DFT results

Crystal  Space group  System  Functional  Remark  Result  measured
Mg2HgCdTe4  P3m1  -  HSE  -  lattice parameter a 4.610 Å; lattice parameter c 15.02 Å; theoretical density 5.240 g/cm3; average nearest-neighbour interatomic distance 2.812 Å  -
tetragonal Ba₂InO₃F  P4/nmm  +2% biaxial strain in the (001) plane  r²SCAN  -  lattice parameter a 4.261 Å; lattice parameter c 13.67 Å; theoretical density 6.109 g/cm3; average nearest-neighbour interatomic distance 2.328 Å; minimum first-shell coordination distance d_min of F 2.565 Å; largest F–ligand distance in the first coordination shell 3.097 Å  -
tetragonal WO₃  P4/ncc  bismuth-for-tungsten substitution (Bi(W)), 1 in 8  GGA-PBEsol  -  lattice parameter a 5.360 Å; lattice parameter c 7.790 Å; average distance from the impurity site to the 6 nearest atoms 2.061 Å; volumetric strain based on volume per atom 0.364 %  -
tetragonal V₃As₂  P4/m  -  r²SCAN  doubtful  lattice parameter a 9.494 Å; lattice parameter c 3.339 Å; theoretical density 6.679 g/cm3; average nearest-neighbour interatomic distance 2.487 Å  a = 9.413, c = 3.336 Å (diffraction)
Hf4Co2NiPt  Pm  at 10 GPa  r²SCAN  -  lattice parameter a 5.114 Å; lattice parameter b 4.069 Å; lattice parameter c 6.316 Å; theoretical density 14.48 g/cm3; average nearest-neighbour interatomic distance 2.594 Å; minimum first-shell coordination distance d_min of Ni 2.622 Å  -
orthorhombic Cs₂GeAs₂  Ibam  sulfur-for-arsenic substitution (S(As)), 1 in 12  HSE  -  lattice parameter a 7.696 Å; lattice parameter b 14.64 Å; lattice parameter c 6.711 Å; average distance from the impurity site to the 2 nearest atoms 2.784 Å; volumetric strain based on volume per atom 0.208 %  -
NbCo7  Fm-3m  Ti substituting for Nb, 1 in 4  r²SCAN  doubtful  lattice parameter a 7.163 Å; average distance from the impurity site to the 12 nearest atoms 2.512 Å; volumetric strain based on volume per atom -0.257 %  -
LaVO4  P21/c  -  r²SCAN  -  lattice parameter a 6.740 Å; lattice parameter b 7.306 Å; lattice parameter c 8.416 Å  b = 7.281, c = 6.722 Å (monoclinic (monazite type), powder, P21/n setting, XRD reference data, on the paper's own axes)